First-principles data

When Cs2SrF4 (space group I4/mmm) is calculated with HSE06, the ΔEf is -3.28 eV/atom.
When a neutral missing magnesium atom (V_Mg) (site 1 of 2) in ordered Mg₀.₇₅Zn₀.₂₅O (space group R3̄m) (supercell size: 32 atoms) is calculated with PBEsol (remark: doubtful), the net spin magnetisation per cell is 2.002 μB.
We ran r2SCAN on B33 NiZr (space group Cmcm) and found that its shear elastic modulus is 39 GPa and its elastic modulus (E) is 107 GPa.
We ran HSE06 on BiCuW2O8 (space group P-1) and found that its magnetic moment per atom is 0.00 μB/atom.
We ran r2SCAN+rVV10 on Cl₄F₂Rb₂V (space group C2/m) and found that its calculated electronic band gap is 1.19 eV.
When D022 niobium trialuminide is calculated with PBEsol, the average volume per atom is 15.7 Å³ per atom.
We ran r2SCAN on HgPbSr₂ (space group Fm3̄m) and found that its ρ_calc is 7.28 g/cc, its ΔE vs. competing phases is -64 meV/atom and its energy of cohesion is 2.44 eV/atom.
When IInLi (space group P1̄) is calculated with r2SCAN+rVV10, the average volume per atom is 28.5 Å³ per atom.
We ran PBE0@PBE on the (112̄0) facet of ilmenite cadmium metastannate (8.2 Å thin film) and found that its surface electron affinity χ is 5.20 eV.
When Ba₂ClP (space group R3̄m) is calculated with r2SCAN (remark: doubtful: it includes the strain energy of another functional's geometry), the ΔEf is -1.94 eV/atom.
We ran PBE on ordered Ga₀.₅Al₀.₅N (space group R3m) ((0001) biaxial strain, ε = +0.8%) and found that its directionally averaged hole effective mass (harmonic mean) is 0.487 m_0.
We ran r2SCAN on GeLuOs (space group P6̄2m) and found that its ρ_calc is 13.55 g/cc, its ΔE vs. competing phases is 200 meV/atom, its energy of cohesion is 5.87 eV/atom and its density of states at the Fermi level is 0.49 per eV per atom.
We ran r2SCAN on Mn5CdSe (space group P4/mmm) and found that its density of states within about 0.4 eV of the Fermi energy is 0.670 states/eV per atom and its maximum site-projected spin moment is 3.846 μB.
When 2H-silver indium oxide is calculated with PBEsol, the ρ_calc is 7.213 g/cc, the average distance from each atom to its closest neighbor is 2.090 Å, the a-axis lattice constant is 3.286 Å, the lattice parameter c is 12.54 Å and the mean bond length between the In site and its 6 nearest neighbours is 2.181 Å.
When Cs2Be3S4 (space group Ibam) is calculated with HSE06, the average volume per atom is 21.7 Å³ per atom.
Measurements on ScN (Fm-3m) find a highest zone-centre phonon of 340.7 cm⁻¹ (film, spectroscopic ellipsometry). We ran WC on rock-salt scandium mononitride (space group Fm3̄m) ((001) biaxial strain, ε = +1.5%) (remark: without LO-TO splitting) and found that its top zone-centre optical mode is 336 cm⁻¹.
We ran r2SCAN on CuF₆Mn (space group P2/c) and found that its maximum altermagnetic splitting ΔE_max is 0.03 eV, its average altermagnetic (AM) splitting of opposite-spin bands is 0.006 eV and its energy of the lowest non-altermagnetic order relative to the lowest altermagnetic order is 4.7 meV per magnetic atom.
Experimentally, PbI2 (2H, P-3m1) has a density of 6.16 g/cm³. Experimentally, PbI2 (P-3m1) has a cohesive energy of 140.5 kcal/mol (298 K). We ran r2SCAN+rVV10 on 6R-lead diiodide and found that its ρ_calc is 5.99 g/cc, its ΔE vs. competing phases is -731 meV/atom and its energy of cohesion is 2.73 eV/atom.
We ran r2SCAN+rVV10 on Ag₂KS₄V (space group P2) and found that its ρ_calc is 3.47 g/cc, its ΔE vs. competing phases is 28 meV/atom and its energy of cohesion is 3.82 eV/atom.
We ran PBEsol on Al₅Co₂ (space group P6₃/mmc) ((0001) biaxial strain, ε = +3%) and found that its calculated electronic band gap is 0.00 eV.
When GaN₂Y (space group P4̄m2) ((110) biaxial strain, ε = +1.5%) is calculated with PBE, the CBM effective mass is 0.22 m_0.
When O₄TaTi (space group Cmmm) is calculated with HSE06, the Eg (HSE06) is 0.00 eV.
When B2 thallous bromide is calculated with AFQMC on cohesion (against r2SCAN+rVV10), the AFQMC correction to the cohesive energy is -0.03 eV/atom.
When GdMgTl₂ (space group P4/mmm) is calculated with r2SCAN, the largest atomic magnetic moment is 7.30 μB, the magnetization is 0.00 T, the absolute spin polarisation at the Fermi level is 0.0 % and the energy change from FM to the most stable non-FM ordering is -49 meV per magnetic atom.
We ran vdW-DF-cx on gamma-titanium monoaluminide (space group P4/mmm) (at a pressure of 5 GPa) and found that its average volume per atom is 15.3 Å³ per atom.
When Rh₃Sn/Rh(111) (ε = −1%, T = 180 °C, p = 100 Pa) is calculated with VASP (RPBE) (remark: counted from water less hydrogen), the energy of O(ads) is 1.22 eV.
When tetragonal As₂BaNi₂ is calculated with PBEsol+DMFT at 600 K with a fixed double counting, the proportion of states on the magnetic ions at the poorer edge of the DMFT band gap, defined as 0 if the gap is absent or set by a broad band is 0.0 %.
When hexagonal antiperovskite Ba₃NSb (space group P6₃/mmc) is calculated with r2SCAN, of the electrons alone, the birefringence Δn is 0.077 and the index of refraction (n) is 3.002.
When rhombohedral OPPrZn is calculated with PBE, the ρ_calc is 5.71 g/cc and the ΔE vs. competing phases is -79 meV/atom.
We ran PBEsol on RuMoCSi (space group P3m1) (remark: without LO-TO splitting) and found that its top zone-centre optical mode is 590 cm⁻¹.
As measured, LiAl (NaTl type, Fd-3m) at ambient pressure has a band gap of 0 eV (metallic, no gap). We ran RPBE on NaTl-type lithium aluminide (at a pressure of 20 GPa) and found that its calculated electronic band gap is 0.00 eV.
When NaPdSb (space group F4̄3m) is calculated with r2SCAN, the ΔEf is -0.36 eV/atom.